Calculated properties

compound	symmetry	system	experiment	theory	calculated band gap Eg [eV]
GdOH	R-3m	biaxial ε∥ = +3%, (0001) plane	-	DFT-HSE06	3.77
NaCl-type BaS	-	-	band gap 3.78 eV (rock salt, indirect)	r2SCANh	3.15
intermetallic TiRhIrIn	F-43m	-	-	DFT-r2SCAN	0.00
KEu(SO4)2	P-3m1	-	-	DFT-r2SCAN	0.46
pyrite-type GeN2	Pa-3	-3% uniaxial strain along [111]	-	PBEsol+D3(BJ)	2.69
LiTaN2	C2/c	-	-	DFT-HSE06	1.72
BaSn(SO4)2	P-3	-	-	DFT-HSE06	5.10
Ta2CdC	P63/mmc	-	-	DFT-r2SCAN	0.00
beta-Nb3Br8	-	-	optical gap 0.37 eV (layer-dimerized low-temperature phase, single crystal, FTIR transmission spectroscopy)	DFT-HSE06	1.19
intermetallic YHf2Al4	I4/mmm	biaxial ε∥ = +0.8%, (001) plane	-	vdW-DF-C09	0.00
sodium indium tungsten oxide (NaInW2O8)	P-3m1	-	-	GW (G0W0 from r2SCAN)	6.72
N	Cmcm	-	N2 (Pa-3): optical gap 8.5 eV (film, 6 K, VUV absorption)	rev-vdW-DF2	6.93